First-principles data

crystal, space group, case, experiment, method, volume [Å³ per atom]
tetragonal diplatinum silicide (Pt2Si), "I4/mmm, #139", under 3 GPa, Pt2Si (I4/mmm) at ambient pressure: volume 15.49 Å³/atom (diffraction), r2SCAN meta-GGA, 15.3
CsCl-type TiBe, -, -, -, DFT (PBE), 12.6
trigonal CaMg5SbAs3, "P3m1, #156", -, -, r2SCAN meta-GGA, 23.5
WPb2, P6222, -, -, DFT (PBE), 22.8
cubic cobalt digermanide (CoGe2), "Fm-3m, #225", -, -, r2SCAN meta-GGA, 14.6
rhombohedral BaAc2Si2O8, "R-3m, #166", -, -, DFT (PBE), 14.3
tetragonal Cs2LiAgPo2, "P-4m2, #115", -, -, r2SCAN+rVV10, 37.0
wurtzite indium phosphide, "P63mc, #186", -, InP (F-43m): volume 25.27 Å³/atom (diffraction), DFT (PBE), 26.5
tetragonal Nb2HfCN2, "I4/mmm, #139", -, -, DFT (PBEsol), 11.0
hexagonal Dy2NiAs2, "P63/mmc, #194", -, -, r2SCAN meta-GGA, 20.4
Cr5MnB4, P4/m, -, -, DFT (PBE), 8.9
orthorhombic CaLaTc4Si4, "Cmmm, #65", -, -, r2SCAN meta-GGA, 17.9
TaNbMoP3, P-6, -, -, DFT (PBE), 15.5
RhTe, P63/mmc, -, volume 19.51 Å³/atom (diffraction), DFT (PBEsol), 19.5
monoclinic SrFe2O4, "P21/c, #14", -, volume 14.32 Å³/atom (diffraction), r2SCAN+U, 14.4
CsRb3O2, R-3m, -, -, HSE06 hybrid DFT, 31.6